Calculations on ScMgInSn in Pmmm with r²SCAN yield an electric field gradient V$_{zz}$ at Sn of 15.4 ×10²¹ V/m² and a η of the EFG at Sn of 0.79.
With HSE06 + spin-orbit coupling, we obtain for holes in Na2S4O6·2H2O in C2 a thermoelectric power (TEP) at 300 K with doping of 1e+18 per cubic centimetre of 700 μV/K, a thermoelectric power (TEP) at 300 K with doping of 1e+19 per cubic centimetre of 501 μV/K, a thermoelectric power (TEP) at 300 K with doping of 1e+20 per cubic centimetre of 302 μV/K and a thermoelectric power (TEP) at 300 K with doping of 1e+21 per cubic centimetre of 99 μV/K.
With r2SCAN+rVV10, we obtain for La3SbSe6 in Cmc21 an occupation n_5d per La atom of 1.8, an occupation n_4f per La atom of 0.2, a lanthanum 4f band centre (filled states only, valence band top at zero) of -1.33 eV, an occupation n_5s per Sb atom of 1.9, an antimony 5s band centre (filled states only, valence band top at zero) of -8.36 eV and an occupation n_5p per Sb atom of 2.4.
With r2SCAN+rVV10, we obtain for Rb$_4$CaBr$_6$ in R$\bar{3}$c (at 300 kelvin) a lattice thermal conductivity (κ$_l$) along [100] of 0.33 W/m·K, a LTC along the b-axis of 0.33 W/m·K and a phonon thermal conductivity parallel to c of 0.48 W/m·K.
With r²SCAN, we obtain for Y$_2$Cu$_3$Ga$_6$ in P$\bar{6}$2m a bulk modulus B$_0$ of 94 GPa.
With HISS, we obtain for Nb$_3$N in P$\bar{6}$m2 a DOS near E$_F$ (about ±0.2 eV) of 0.618 states/eV per atom and an average v$_F$ of 4.615 10⁵ m/s.
Calculations on Si$_4$Ge$_3$Sn in Cm ((001) plane strained biaxially by -1%) with PET-OMAD-S (machine-learned potential) yield a minimum optical phonon frequency ω$_{min}$ at the Γ point (imaginary modes negative) of 36.04 cm⁻¹.
Calculations on LiHgPS$_4$ in I$\bar{4}$ with r2SCAN + spin-orbit coupling yield an energy separation of the spin-split valence bands of 0.00 meV, a VB spin-splitting coefficient α of 0.11 eV Å and a spin splitting of the conduction band of 0.00 meV.
With r²SCAN, we obtain for perovskite CaSnO$_3$ a polycrystalline shear modulus G of 89.0 GPa, a polycrystalline Young's modulus E of 227 GPa, an aggregate Poisson's ratio of 0.273, an elastic constant C$_{11}$ of 303 GPa, an elastic constant C$_{12}$ of 102 GPa and an elastic constant C$_{13}$ of 121 GPa. In the lab, it shows a shear modulus of 89.3 GPa (powder, ultrasonic interferometry).
Calculations on Ba$_3$CaBiTe$_2$Br in Immm with HSE06 yield an enthalpy of formation of -1.77 eV/atom.
With a dielectric-dependent hybrid + spin-orbit coupling, we obtain for PbHf0.75Ti0.25O3/PbZr0.5Sn0.5O3 on PbZr0.5Sn0.5O3(001) a valence-band edge of PbHf$_{0.75}$Ti$_{0.25}$O$_3$ above that of PbZr$_{0.5}$Sn$_{0.5}$O$_3$ of 0.098 eV, a computed band gap E$_g$ of PbHf$_{0.75}$Ti$_{0.25}$O$_3$ of 3.342 eV and a computed band gap E$_g$ of PbZr$_{0.5}$Sn$_{0.5}$O$_3$ of 3.577 eV.
With r2SCAN0, we obtain for AgCuIn$_2$S$_2$Te$_2$ in C2 a volume per atom of 27.0 A^3/atom.
Calculations on SiGe4 in R-3m (-1% biaxial strain in the (11-20) plane) with HSE06 yield a volume per atom of 21.9 A^3/atom.
Calculations on CdS in Pm$\bar{3}$n with HSE06 yield a computed smallest valence-to-conduction band separation at the same k-point of 2.33 eV and a computed band-gap energy (incl. SOC) of 2.31 eV. As measured, CdS (hexagonal, P63mc) has a band gap of 2.42 eV. As measured, CdS (wurtzite, P63mc) has a band gap of 2.42 eV (at Γ).
With r²SCAN, we obtain for ZnMn$_2$Se$_4$ in Fd$\bar{3}$m a bulk modulus B$_0$ of 68 GPa.
With r2SCAN+rVV10, we obtain for NiIrGa$_3$ in P3m1 a calculated density of 10.43 g/cm³, an energy above the convex hull of competing phases of 49 meV/atom, a cohesive energy per atom of 4.75 eV/atom and a DOS at E$_F$ of 0.36 per eV per atom.